We ran r²SCAN+rVV10 on CaSnS3 (C2/c) and found that its calculated density is 3.32 g/cm³, its energy relative to the most stable decomposition products is 85 meV per atom and its cohesive energy per atom is 4.20 eV per atom.
When a two-dimensional crystal of vanadium(IV) telluride is calculated with DFT (PBEsol) (remark: without LO-TO splitting), the highest optical phonon frequency at Γ is 302 cm-1.
We ran r²SCAN+U on FeVO3 (R32) and found that its magnetization M is 0.60 μB per atom. Experimentally, FeVO3 (phase not stated) has a saturation moment per atom of 0.03 μB (4.2 K, at 11 kG, weak net moment, vibrating coil magnetometer).
We ran r²SCAN+rVV10 on Li6HgBi (P-6m2) and found that its mean atomic volume is 20.3 Å^3/atom.
We ran PET-OMat-S+D3(BJ) (machine-learned potential) on AlSb (F-43m) (remark: without LO-TO splitting) and found that its highest optical phonon frequency at Γ is 317 cm-1. Experiment gives it a highest zone-centre phonon of 319 cm⁻¹ (infrared reststrahlen reflectivity).
When Lu4Ta2O11 (C2/m) is calculated with DFT (PBE), the mean atomic volume is 12.3 Å^3/atom.
When SrCu2Ge2 (I4/mmm) is calculated with DFT (PBEsol), the room-temperature resistivity is 10.9 micro-ohm cm.
We ran DFT (PBE) on GaScBN3 (P3m1) (in the unit cell of GaAlBN3) and found that its theoretical VBM–CBM gap is 2.49 eV.
When Sr4Bi2O (I4mm) is calculated with r²SCAN+rVV10 (remark: without LO-TO splitting), the highest optical phonon frequency at Γ is 287 cm-1.
We ran PBE+D3(BJ) on ZnAl2SiO6 (P-3m1) and found that its calculated density is 3.926 g/cm³, its mean distance to the closest neighbouring atom is 1.812 angstrom, its lattice constant a is 2.912 angstrom, its c is 14.02 angstrom and its ⟨dNN⟩ (Si site, 6-fold coordination) is 1.884 angstrom.
We ran Boltzmann equation in PET-MAD (on a structure that the potential relaxed and DFT didn't) on BiRhO3 (R3c) (temperature: 300) and found that its κ-weighted median phonon MFP (MLIP, BTE, 300 K) is 80.8 nm.
We ran DFT (PBEsol) on fluorite-type lanthanum dihydride ((001) in-plane biaxial strain of -1%) (remark: without LO-TO splitting) and found that its highest optical phonon frequency at Γ is 975 cm-1.
When Na5PrW4O16 (I41/a) is calculated with r2SCAN meta-GGA, the calculated density is 5.54 g/cm³ and the energy relative to the most stable decomposition products is 21 meV per atom.
When rock-salt SnP (Fm-3m) is calculated with DFT (PBEsol), the magnetization M is 0.00 μB per atom.
We ran r²SCAN+D4 on As4TeSeS3 (P-1) and found that its calculated density is 3.99 g/cm³.
When strontium ferrate(IV) (R3m) is calculated with r2SCAN meta-GGA, the formation energy is -2.24 eV per atom.
We ran HSE06 with charged-cell correction on 1100 °C-grown WSe2 + 10% WS2 alloy (anion share 0.8, Nb dopant at 10^20.7 atoms/cm³) and found that its acceptor level above the valence band maximum is 0.143 eV.
When ordered In0.5Al0.5P (P-4m2) (uniaxial strain ε = -2.4% along [100]) is calculated with DFT (PBEsol), the lowest optical-branch frequency at the BZ center (negative for an imaginary mode) is 93.28 cm-1, the mean κ_lat (T = 300 K) is 33.79 W m⁻¹ K⁻¹, the κL (⊥ c, 300 K) is 36.48 W m⁻¹ K⁻¹, the phonon thermal conductivity along the c-axis at 300 K is 28.42 W m⁻¹ K⁻¹ and the average lattice thermal conductivity of the isotopically pure crystal at 300 K is 33.88 W m⁻¹ K⁻¹.
We ran HSE06+D3 on TlCrS2 (R3m) and found that its theoretical VBM–CBM gap is 0.31 eV.
When bcc elemental tantalum is calculated with DFT (PBEsol), the density of states N(E) averaged over approximately EF ± 0.2 eV is 1.306 states/eV per atom, the average Fermi velocity is 6.127 10⁵ m/s, the arithmetic mean of the Voigt and Reuss shear moduli is 70.36 GPa, the aggregate Young's modulus Y (VRH) is 189.8 GPa, the single-crystal elastic constant C11 is 291.1 GPa and the single-crystal elastic constant C12 is 168.5 GPa. Measurements on it find a shear modulus of 68.7 GPa (single crystal, resonant ultrasound spectroscopy), a Young's modulus of 186 GPa (bulk), a C11 of 263.9 GPa (bcc, single crystal) and a C12 of 161 GPa (bcc).
We ran r2SCAN meta-GGA on CoIrBe2 (Fm-3m) and found that its calculated density is 11.33 g/cm³ and its cohesive energy per atom is 5.28 eV per atom.
When ordered Sc0.25In0.25Al0.5N (P4mm) is calculated with DFT (PBEsol), the single-crystal elastic constant C33 is 346.4 GPa, the single-crystal elastic constant C44 is 169.2 GPa, the Hill-averaged Poisson ratio is 0.218, the longitudinal sound velocity vl (polycrystalline) is 8.573 km s⁻¹, the vt (polycrystal) is 5.150 km s⁻¹ and the Debye temperature from elastic constants is 780.0 K.
We ran HSE06 hybrid DFT on RbBi2F7 (P-3m1) and found that its theoretical VBM–CBM gap is 6.25 eV.
When K4CdP2 (R-3m) is calculated with LAK, the mean atomic volume is 36.2 Å^3/atom.
When Mn5FeIr3Pt (I41md) is calculated with r2SCAN meta-GGA, the magnetization M is 0.00 μB per atom.
We ran DFT (PBE) on ordered Sr0.25Ca0.75 (Pm-3m) (remark: doubtful: the average over energy may be far from the value at the Fermi level itself, and can even change the other way) and found that its density of states N(E) averaged over approximately EF ± 0.4 eV is 1.199 states/eV per atom.
When LaCuP (P63/mmc) is calculated with r2SCAN meta-GGA, the calculated density is 6.45 g/cm³, the energy relative to the most stable decomposition products is 86 meV per atom, the cohesive energy per atom is 4.87 eV per atom and the total DOS at the Fermi energy is 0.75 per eV per atom.
When PtZn6Ge (Fm-3m) is calculated with DFT (PBEsol), the calculated density is 9.58 g/cm³ and the total DOS at the Fermi energy is 0.21 per eV per atom.
We ran r²SCAN+rVV10 on Ga2AlAsSe3 (Cm) and found that its formation energy is -0.70 eV per atom.
We ran GW (G₀W₀@PBE) on ordered Ga0.5Al0.5N (R3m) and found that its theoretical VBM–CBM gap is 4.06 eV.
We ran r²SCAN with independent particles and HSE06's gap, at 589 nm on Hg6(PF6)Te4F3 (I4/m) and found that its birefringence Δn at 589 nm for a photon energy below the direct gap is 0.030 and its index of refraction at λ = 589 nm (if hν is below the direct bandgap) is 2.41.
When a two-dimensional crystal of Bi2Te2S (parallel-stacked bilayer, Te on top of Te) is calculated with r²SCAN+D3(BJ), the interlayer binding energy Eb of the two sheets is 0.186 J m-2.